First-principles data

[r2SCAN] Fe2Al3Ti5N10 (space group P3m1): V/N = 10.0 Å³ per atom
[HSE06] Li2CdTiO4 (space group Pmn21): V/N = 12.1 Å³ per atom
[r2SCAN] LiMgIrH6 (space group P-31c): V/N = 11.6 Å³ per atom
[PBEsol] Au2Ag2Ga (space group P4/mbm), -3% uniaxial strain along [110]: V/N = 17.8 Å³ per atom
[r²SCAN+rVV10] WTe4Cl (space group P-1): V/N = 29.4 Å³ per atom
[r²SCAN+SOC] ScAgSeTe (space group R-3m): V/N = 24.9 Å³ per atom
[r2SCAN] epsilon-VO(PO4) (space group Cc): V/N = 11.7 Å³ per atom [measured: VO(PO4) (Pnma): volume 11.87 Å³/atom (diffraction)]
[r2SCAN] Heusler Fe2VAl: V/N = 11.3 Å³ per atom